rhombohedral K$_{2}$TlAsCl$_{6}$ in R3, +0.8% (11$\bar{2}$0) biaxial strain by HSE => unit cell dimension c 19.66 Å, mass per unit volume 2.907 g cm⁻³, average nearest-neighbor distance 2.688 Å, distance from arsenic to the closest atom in its first coordination shell 2.449 Å, distance from As to its farthest first-shell neighbor 2.578 Å
CuAlTe2 in I-42d, Ge substituting for Te, 25% Ge by r²SCAN => unit cell dimension c 11.13 Å, doped-site bond distance d$_{avg}$, averaged over the 4 nearest neighbours 2.419 Å, per-atom volume change ΔV/V$_{0}$ -9.257 %
rhombohedral FeAuF$_{6}$ in R$\bar{3}$, -1.6% (10$\bar{1}$0) biaxial strain by HSE => unit cell dimension c 13.69 Å, mass per unit volume 5.347 g cm⁻³, average nearest-neighbor distance 1.941 Å, distance from iron to the closest atom in its first coordination shell 1.919 Å, distance from Fe to its farthest first-shell neighbor 1.922 Å, out-of-plane strain ε$_{⊥}$ for the (10$\bar{1}$0) orientation 0.820 %
corundum-type vanadium sesquioxide, -3.6% (10$\bar{1}$0) biaxial strain by r²SCAN => unit cell dimension c 13.51 Å, mass per unit volume 5.127 g cm⁻³, average nearest-neighbor distance 1.929 Å, distance from vanadium to the closest atom in its first coordination shell 1.922 Å, distance from V to its farthest first-shell neighbor 2.065 Å, out-of-plane strain ε$_{⊥}$ for the (10$\bar{1}$0) orientation 4.436 % [experiment: unstrained V2O3 (R-3c): density = 4.87 g/cm³ (293 K); unstrained V2O3 (corundum, R-3c): c = 14.002 Å (298 K)]
CH4N2O in P21212, at 2 GPa by rVV10 => unit cell dimension c 4.662 Å, mass per unit volume 1.694 g cm⁻³, average nearest-neighbor distance 1.084 Å, distance from nitrogen to the closest atom in its first coordination shell 1.020 Å, distance from N to its farthest first-shell neighbor 1.020 Å
hexagonal ZrCuSi in P$\bar{6}$m2 by r²SCAN (remark: doubtful: two programs disagree under PBEsol) => unit cell dimension c 3.626 Å
NiAs-type BaO in P63/mmc, -3% biaxial strain in the (10-10) plane by HSE => unit cell dimension c 6.396 Å, mass per unit volume 6.455 g cm⁻³, average nearest-neighbor distance 2.676 Å, distance from barium to the closest atom in its first coordination shell 2.676 Å, distance from Ba to its farthest first-shell neighbor 2.760 Å, out-of-plane strain ε$_{⊥}$ for the (10$\bar{1}$0) orientation 2.725 % [experiment: unstrained BaO (Fm-3m): density = 5.992 g/cm³]
tetragonal Hf$_{4}$MnCu in P4/mmm, -0.5% uniaxial deformation along [100] by GGA-PBEsol => unit cell dimension c 10.70 Å, mass per unit volume 13.04 g cm⁻³, average nearest-neighbor distance 2.758 Å, distance from copper to the closest atom in its first coordination shell 2.811 Å, distance from Cu to its farthest first-shell neighbor 3.157 Å, average transverse strain 0.161 %
chalcopyrite magnesium silicon arsenide in I$\bar{4}$2d, -0.8% (100) biaxial strain by r²SCAN => unit cell dimension c 10.61 Å, mass per unit volume 3.624 g cm⁻³, average nearest-neighbor distance 2.417 Å, distance from arsenic to the closest atom in its first coordination shell 2.352 Å, distance from As to its farthest first-shell neighbor 2.610 Å, out-of-plane strain ε$_{⊥}$ for the (100) orientation 0.754 % [experiment: unstrained MgSiAs2 (I-42d): a = 5.908, c = 10.6 Å]
laitakarite (Bi$_{4}$Se$_{3}$) in R$\bar{3}$m, -1% (10$\bar{1}$0) biaxial strain by r2SCAN+D3(BJ) => unit cell dimension c 40.38 Å, mass per unit volume 8.408 g cm⁻³, average nearest-neighbor distance 2.939 Å, distance from bismuth to the closest atom in its first coordination shell 2.876 Å, distance from Bi to its farthest first-shell neighbor 3.082 Å, out-of-plane strain ε$_{⊥}$ for the (10$\bar{1}$0) orientation 0.795 % [experiment: unstrained Bi4Se3 (laitakarite type, R-3m): a = 4.27, c = 39.97 Å]
TlSe-type InGaTe2 in I4/mcm, +2% uniaxial strain along [100] by r²SCAN => unit cell dimension c 6.767 Å, mass per unit volume 5.849 g cm⁻³, average nearest-neighbor distance 2.836 Å, distance from tellurium to the closest atom in its first coordination shell 2.653 Å, distance from Te to its farthest first-shell neighbor 2.653 Å, average transverse strain -0.491 %
tetrarooseveltite (bismuth arsenate), -0.5% (110) biaxial strain by r²SCAN => unit cell dimension c 11.64 Å, mass per unit volume 7.642 g cm⁻³, average nearest-neighbor distance 1.818 Å, distance from arsenic to the closest atom in its first coordination shell 1.698 Å, distance from As to its farthest first-shell neighbor 1.701 Å, out-of-plane strain ε$_{⊥}$ for the (110) orientation 0.530 % [experiment: unstrained BiAsO4 (H0_4 type, I41/a): a = 5.09, c = 11.71 Å; unstrained BiAsO4 (tetrarooseveltite, scheelite type, I41/a): density = 7.64 g/cm³ (from X-ray cell)]
2H-copper aluminum oxide, +1.5% (10$\bar{1}$0) biaxial strain by HSE => unit cell dimension c 11.48 Å, mass per unit volume 4.984 g cm⁻³, average nearest-neighbor distance 1.897 Å, distance from aluminum to the closest atom in its first coordination shell 1.903 Å, distance from Al to its farthest first-shell neighbor 1.929 Å, out-of-plane strain ε$_{⊥}$ for the (10$\bar{1}$0) orientation -0.786 % [experiment: unstrained CuAlO2 (P63/mmc): a = 2.863, c = 11.314 Å; unstrained CuAlO2 (rhombohedral, R-3m): density = 5.104 g/cm³ (X-ray)]
YbCr2Si2 in I4/mmm, Lu substituting for Yb, 1 in 5 by GGA-PBEsol => unit cell dimension c 10.78 Å
tetragonal LaPtGaN in P4/nmm, -1.2% uniaxial deformation along [100] by r²SCAN => unit cell dimension c 8.968 Å, mass per unit volume 9.857 g cm⁻³, average nearest-neighbor distance 2.174 Å, distance from gallium to the closest atom in its first coordination shell 1.935 Å, distance from Ga to its farthest first-shell neighbor 1.935 Å, average transverse strain 0.442 %
tetragonal Mn$_{2}$NiPd in P4/mmm by GGA-PBEsol (remark: doubtful) => unit cell dimension c 3.285 Å
monoclinic MnZnCl$_{2}$ in C2/m by GGA-PBEsol (remark: doubtful) => unit cell dimension c 9.270 Å